Compound & Space group & Case & Method & Remark & Result & expt. \\
\hline
CsRbHfMoN4 & P213 & temperature: 300 & r2SCAN & - & phonon thermal conductivity κ_ph in the direction where it is highest, from the Boltzmann equation with r2SCAN at 300 K 0.83 W m-1 K-1; isotopically pure average lattice thermal conductivity at 300 K (r2SCAN, BTE) 0.83 W m-1 K-1; 4-phonon to total scattering rate ratio for heat-carrying modes (phonon BTE, r2SCAN, 300 K) 30.4 %; phonon mean free path at 50% cumulative lattice thermal conductivity at 300 K (BTE, r2SCAN) 1.2 nm; lattice thermal conductivity κ_a at 300 K from r2SCAN BTE calculations 0.83 W m-1 K-1; κ_L along b at 300 K (r2SCAN, phonon BTE) 0.83 W m-1 K-1 & - \\
strontium stannate (001) covered by potassium magnesium fluoride (110), coincidence cell 3 & - & - & r2SCAN+rVV10 & - & separation work 2.19 J/m²; minimum distance across the interface d_min 1.99 Å; interface dipole Δ -0.176 eV & - \\
Rb3Np3ZrSe8 & R-3m & - & r2SCAN+rVV10 & - & energy above the hull (EAH) 4 meV/atom; cohesive energy of the solid 4.73 eV per atom; volumetric mass density 5.71 g/cc; formation energy with SOC -1.675 eV per atom & - \\
Mn2Ga2Si & P-3m1 & moments aligned ferromagnetically & LDA & - & net spin moment 0.63 μ_B/atom & - \\
Ni4AlSi3 & R3 & (3-1-21) slab, NM calculation & r2SCAN & - & surface energy per unit area 1.39 J/m² & - \\
K2IrBr2F4 & C2/m & - & r2SCAN & - & ΔE_f -1.96 eV per atom & - \\
ZrNb3O6 & R-3 & - & r2SCAN & - & volumetric mass density 5.50 g/cc; ΔE vs. competing phases -15 meV/atom; cohesive energy of the solid 7.06 eV per atom & - \\
SrY2O4 & Pnma & absolute temperature 600 K & r2SCAN & - & lattice component of thermal conductivity (κ_l) 2.3 W m-1 K-1; isotope-pure lattice thermal conductivity (LTC) 2.3 W m-1 K-1; phonon thermal conductivity for a grain size of 100 nm 2.1 W m-1 K-1; phonon thermal diffusivity 0.87 mm²/s; heat capacity at constant volume (C_v) 2.70 MJ/(m³ K); specific-heat-weighted anharmonic phonon linewidth in percent of frequency 5.6 & - \\
SnF4 & I41/a & - & r2SCAN & - & high-frequency edge of the phonon DOS 553 cm⁻¹; average phonon wavenumber 317 cm⁻¹; equivalent Debye temperature for the first phonon frequency moment 608 K; largest frequency gap in the phonon band structure 14 cm⁻¹; zero-point energy (ZPE) 58.9 meV/atom; constant-volume specific heat capacity at 298 K 0.517 J g⁻¹ K⁻¹ & - \\
CaPtZn2Si & Imm2 & - & r2SCAN & - & ΔE_f -0.59 eV per atom & - \\
aluminum arsenide (110)/strontium orthovanadate (01-15) heterointerface, coincidence cell 2 & - & - & r2SCAN+rVV10 with HSE06 band edges & - & band offset VBM(AlAs) − VBM(Sr3V2O8) 3.53 eV; band offset CBM(AlAs) − CBM(Sr3V2O8) 0.278 eV & - \\
Sr3PdBi3 & C2/m & - & r2SCAN+rVV10 & - & DOS at the Fermi level (SOC included) 0.46 per eV per atom & - \\
KGa(SeO4)2 & C2/m & - & r2SCAN & - & theoretical smallest direct gap 3.88 eV & - \\
Li2NiSiO4 & Pc & - & HSE06 & - & size of the largest magnetic moment inside any nickel atomic sphere 1.68 μ_B & - \\
HgAs2 & P63/mmc & - & optB86b-vdW & with spin-orbit coupling & ΔE vs. competing phases 55 meV/atom & - \\
Zn3As2 & R-3 & - & r2SCAN & - & ΔE_f -0.15 eV per atom & Zn3As2 (I41/acd): formation enthalpy -136.4 kJ/mol, or -0.2827 eV/atom (emf of a molten-salt cell) \\
Fe9CoPt2 & C2/m & - & WC & - & theoretical band gap E_g 0.00 eV & - \\
HfTiNS & R3m & - & MACE-MPA-0 (machine-learned potential) & - & bulk elastic modulus 168 GPa & - \\
Ba2La2Bi2P & I4/mmm & - & r2SCAN+rVV10 & - & mean interband ε″ (800–2500 nm) 5.3 & - \\
ruthenium(10-10)/zinc cyanamide (100) & - & - & r2SCAN+rVV10 with HSE06 band edges & this method failed a lab check: a barrier's change between two metals on one substrate & electron injection barrier 1.99 eV; hole injection barrier 2.93 eV & - \\
Mg6Se5S & C2/m & - & r2SCAN & - & dω_max/dP 4.7 cm-1/GPa; γ_i of the highest-frequency mode 0.94; min. Grüneisen γ (modes ≥ 50 cm-1) 0.2; modulus of volume elasticity 68 GPa & - \\
W3CrSi2C6 & P3m1 & - & r2SCAN & - & ΔE_f 0.30 eV per atom & - \\
LiNiMnO4 & Imma & - & r2SCAN+U & - & electron effective mass along [100] 1.7 m0; electron effective mass m_e* along the b direction 2.3 m0; effective electron mass in the c direction 4.1 m0 & - \\
BaRhAl2 & Cmcm & - & r2SCAN & - & Ba 5p orbital occupancy per atom 5.9; E_F-referenced center of mass of the occupied Ba 5p partial DOS -13.81 eV; Rh 4d orbital occupancy per atom 8.6; E_F-referenced center of mass of the occupied Rh 4d partial DOS -2.55 eV; Al 3p orbital occupancy per atom 2.4; E_F-referenced center of mass of the occupied Al 3p partial DOS -2.67 eV & - \\
Y2BiO2 & I4/mmm & +3% uniaxial strain along [100] & HSE06 & - & density of states N(E) averaged over approximately E_F ± 0.2 eV 0.107 states/eV per atom; σ (uniaxial, tension positive) 2.936 GPa & - \\
hexagonal ZrO & - & P_O, 1 out of 18 & MACE-MPA-0 (machine-learned potential) & - & substitution energy 2.53 eV & - \\
BaCu3P3 & Pm-3n & - & r2SCAN & - & wavelength of the reflectance dip 450 nm; minimum reflectance of the dip 12 % & - \\
PbGe2Si5 & R3m & - & SevenNet-l3i5 (machine-learned potential) & - & shear modulus (VRH average) 28.35 GPa; Young's modulus (Voigt–Reuss–Hill average) 73.96 GPa; C11 107.0 GPa; C12 45.36 GPa; C13 41.04 GPa; C33 98.98 GPa & - \\
Zr6C4Sb & Cmcm & - & r2SCAN & - & closest Zr–C contact distance 2.24 Å; closest Zr–Sb contact distance 2.83 Å & - \\
Ce3CuGeS7 & P63 & absolute temperature 300 K & r2SCAN & - & phonon frequency at which cumulative κ_lat reaches 50% of the total 36 cm⁻¹; phonon frequency at which cumulative κ_lat reaches 90% of the total 72 cm⁻¹ & - \\
ordered MgS0.2Se0.8 & I4/mmm & biaxial ε_∥ = -1.5%, (001) plane & CAM-B3LYP & doubtful: the k-mesh, or the interpolation on it, may be too coarse & theoretical band gap E_g 6.23 eV & - \\
LaScO3 & I4/mcm & - & r2SCAN & - & ab-plane effective electron mass 0.71 m0; effective electron mass in the c direction 1.3 m0 & - \\